DFT results

| Compound | Space group | System | experimental value | Theory | Remark | Highest Γ-point phonon frequency [cm⁻¹] |
|---|---|---|---|---|---|---|
| sodium neodymium oxide NaNdO<sub>2</sub> | No. 166 | - | - | SevenNet-l3i5 (machine-learned potential) | without LO-TO splitting | 437 |
| ClF<sub>5</sub>Sn<sub>2</sub> | No. 107 | in the Pb<sub>2</sub>ClF<sub>5</sub> lattice | - | GGA-PBEsol | without LO-TO splitting | 496 |
| silver tin telluride Ag<sub>2</sub>Sn<sub>3</sub>Te<sub>4</sub> | No. 12 | - | - | r2SCAN+rVV10 | without LO-TO splitting | 137 |
| KInS2 | C2 | - | - | PET-MAD-S 1.6 (machine-learned potential) | without LO-TO splitting | 352 |
| C-type Gd<sub>2</sub>O<sub>3</sub> | - | - | highest zone-centre phonon = 569 cm⁻¹ (powder, Raman) | GGA-PBEsol | without LO-TO splitting | 557 |
| KNaPb2Br6 | R3 | +2.4% uniaxial strain along [1-100] | - | GGA-PBEsol | without LO-TO splitting | 145 |
| TaRuNiPt intermetallic | No. 47 | - | - | BEEF-vdW | without LO-TO splitting | 218 |
| La<sub>2</sub>Au<sub>3</sub>Zn intermetallic | No. 25 | - | - | GGA-PBEsol | without LO-TO splitting | 192 |
| Au<sub>3</sub>NbSe<sub>3</sub>Te | No. 160 | - | - | r2SCAN+D3(BJ)-ATM | without LO-TO splitting | 271 |
| Bi2RuFeO6 | Cm | - | - | MACE-MPA-0 (machine-learned potential) | without LO-TO splitting | 549 |
| bodieite (Bi<sub>2</sub>O<sub>10</sub>STe<sub>2</sub>) | - | - | - | r²SCAN | without LO-TO splitting | 1106 |
| GeSi<sub>5</sub> | No. 119 | under 3 GPa | - | GGA-PBEsol | without LO-TO splitting | 513 |
| In(TeO3)F | P21/c | - | - | r2SCAN+rVV10 | without LO-TO splitting | 719 |
| C8H28F6N2O4V2 | P-1 | - | - | rVV10 | without LO-TO splitting | 3211 |
| RhIrCu<sub>4</sub> intermetallic | No. 123 | - | - | GGA-PBEsol | without LO-TO splitting | 259 |
| magnesium tin sulfide MgSnS<sub>2</sub> | No. 166 | under 2 GPa | - | SevenNet-0 (machine-learned potential) | without LO-TO splitting | 318 |
| magnesium cadmium zinc sulfide MgCd<sub>2</sub>ZnS<sub>4</sub> | No. 160 | - | - | GAM | without LO-TO splitting | 356 |
| Ge<sub>2</sub>Pd<sub>2</sub>Si | No. 160 | - | - | PET-OMat-S (machine-learned potential) | without LO-TO splitting | 377 |
| AlClH | No. 139 | in the InHCl lattice | - | GGA-PBEsol | without LO-TO splitting | 4161 |
| PtPd<sub>2</sub> intermetallic | No. 164 | under biaxial strain of +1% in the (0001) plane | - | HSE | without LO-TO splitting | 198 |
| strontium aluminum phosphide Sr<sub>3</sub>Al<sub>2</sub>P<sub>4</sub> | No. 58 | - | - | r2SCAN+rVV10 | without LO-TO splitting | 439 |
| rubidium sodium silver oxide RbNa<sub>2</sub>AgO<sub>2</sub> | No. 139 | - | - | MACE-MPA-0 (machine-learned potential) | without LO-TO splitting | 497 |
| KAgPtF6 | P312 | - | - | PET-MAD-S 1.6 (machine-learned potential) | without LO-TO splitting | 589 |
| barium tin sulfide BaSn<sub>2</sub>S<sub>3</sub> | No. 15 | - | - | GGA-PBEsol | without LO-TO splitting | 299 |